Calculations on tetragonal Ni2HoP2 [#139] with DFT (r2SCAN) yield an energy of formation of -1.1 eV per atom.
Calculations on rhombohedral Ir8Sr3K [#155] with DFT (r2SCAN) yield an energy of formation of -0.2 eV per atom.
With DFT (r2SCAN), we obtain for D024 HfPd3 [P63/mmc] an energy of formation of -0.9 eV per atom. Experimentally, it has a formation enthalpy of -354 kJ/mol (powder, direct synthesis calorimetry).
With DFT (r2SCAN), we obtain for monoclinic Ni2NbHf [#6] an energy of formation of -0.3 eV per atom.
With DFT (r2SCAN), we obtain for Nb3W2Mo [Cmmm] an energy of formation of -0.1 eV per atom.
Calculations on trigonal Ga2InN3 [#156] with hybrid DFT (HSE06) yield an energy of formation of -0.3 eV per atom.
Calculations on Y3Rh2Si2 [Pbcm] with DFT (r2SCAN) yield an energy of formation of -1.0 eV per atom.
Calculations on orthorhombic InTaO4 (indium orthotantalate) [#30] with DFT (r2SCAN) yield an energy of formation of -2.6 eV per atom.